First-principles data

Formula; Symmetry; System; Functional; Volume [Å³ per atom]; observed
HgLiFrSe2; I-4m2; -; PET-MAD-S 1.6 (machine-learned potential); 30.3; -
YIr3P; P4/nmm; -; r2SCAN meta-GGA; 16.7; -
Sn2Cu2Y; P4/nmm; (001) in-plane biaxial strain of +2%; r²SCAN+D3(BJ)-ATM; 20.4; -
GeC; P2_1/m; under an applied pressure of 2.5 GPa; DFT (PBEsol); 11.7; -
Ni2ZrP2; I4/mmm; -; MS-PBEl; 12.9; -
GeSi4C2; R3m; (0001) in-plane biaxial strain of +0.5%; PET-OMAD-S (machine-learned potential); 14.4; -
Ag3Pd; Cmmm; -; r2SCAN meta-GGA; 16.6; -
CdAgLaP2; P3m1; -; HSE06 hybrid DFT; 22.5; -
BiNb3; Pm-3n; -; r2SCAN meta-GGA; 19.2; -
A15 SnMo3; Pm-3n; -; DFT (PBEsol); 16.2; -
YScMnNiIr; Pmmm; -; r2SCAN meta-GGA; 18.5; -
Ni2HfLa; P4/mmm; -; r2SCAN meta-GGA; 18.6; -
C13H11CuN3O5S; P1; -; r²SCAN+rVV10; 10.4; -
Y2S3; R-3; -; MACE-MPA-0 (machine-learned potential); 26.8; Y2S3 (P21/m): volume = 23.57 Å³/atom (293 K, diffraction)
TbSmN2; R-3m; -; r2SCAN meta-GGA; 15.5; -
MoTiS3Te; P3m1; under an applied pressure of 4 GPa; r²SCAN+D3(BJ); 18.6; -